Computed values

Q: What does r²SCAN give for Co2Sb3Te (Pm)?
A: The volume is 20.5 Å^3/atom.

Q: What does r²SCAN give for Au2CaGa2Sr (P-3m1, No. 164)?
A: The volume is 23.2 Å^3/atom.

Task: estimate the r2SCAN+U result for Rb3NaMn2O8 (P-3m1).
Answer: volume 16.9 Å^3/atom

Q: What does r²SCAN give for B2HSV5 (I4/mcm, No. 140)?
A: The volume is 9.6 Å^3/atom.

As measured, CuRh2S4 (Fd-3m) has a volume of 16.76 Å³/atom (diffraction).
Task: estimate the OFR2 result for spinel CuRh2S4.
Answer: volume 16.6 Å^3/atom

Q: What does r²SCAN give for B6Mg2Nb (P6/mmm, No. 191)?
A: The volume is 9.3 Å^3/atom.

Q: What does HSE give for AuCu4Sn (F-43m, No. 216)?
A: The volume is 14.5 Å^3/atom.

Q: What does r²SCAN give for Co6P4Ti (P-6m2, No. 187)?
A: The volume is 11.1 Å^3/atom.

Task: estimate the r2SCAN+SOC result for Ag4V3 (P6/mmm, No. 191).
Answer: volume 15.5 Å^3/atom

Task: estimate the HSE06+D3 result for O9Sb2Si3 (P63/m, No. 176).
Answer: volume 13.3 Å^3/atom

Task: estimate the r²SCAN result for MnOs (Pmma, No. 51).
Answer: volume 13.5 Å^3/atom

In the lab, ZnCl2 (P21/c) shows a volume of 25.33 Å³/atom (diffraction).
Q: What does HSE give for ZnCl2 (I-42d)?
A: The volume is 28.9 Å^3/atom.

Task: estimate the r²SCAN result for Co2RhZr3 (Cmmm, No. 65).
Answer: volume 17.0 Å^3/atom

Q: What does GFN1-xTB (tight binding) give for MoS3Se5W3 (P3m1, No. 156) (under biaxial strain of -2% in the (0001) plane) (remark: doubtful: it relaxed to a cell whose proportions differ from the given one's by over 8%)?
A: The volume is 17.6 Å^3/atom.

Q: What does GGA-PBEsol give for Be4OS3 (Cm, No. 8)?
A: The volume is 12.2 Å^3/atom.

Task: estimate the vdW-DF-cx result for Al2GeZn2 (I4/mmm, No. 139).
Answer: volume 16.0 Å^3/atom

Task: estimate the r2SCAN+rVV10 result for GeTeY (P-3m1, No. 164).
Answer: volume 28.7 Å^3/atom

Q: What does r2SCAN+rVV10 give for BaBr6CaMg (P-31c, No. 163)?
A: The volume is 33.8 Å^3/atom.

Task: estimate the HISS result for OSSb (I4/mmm, No. 139) (uniaxially strained by -2% along [110]).
Answer: volume 16.9 Å^3/atom

Task: estimate the r²SCAN result for EuSrTl2 (P4/mmm, No. 123).
Answer: volume 32.3 Å^3/atom

Task: estimate the r2SCAN+rVV10 result for AgIn2KS4 (Pma2, No. 28).
Answer: volume 28.0 Å^3/atom

Task: estimate the GGA-PBEsol result for PdPtSi (F-43m, No. 216).
Answer: volume 15.2 Å^3/atom

Q: What does EAM (force field) give for Fe7Pb (I4/mmm)?
A: The volume is 13.8 Å^3/atom.

As measured, C14H14N4O4 (P-1) has a volume of 9.93 Å³/atom (298 K, diffraction).
Q: What does PET-MAD-S 1.6+D3(BJ) (machine-learned potential) give for C14H14N4O4 (P-1, No. 2)?
A: The volume is 9.2 Å^3/atom.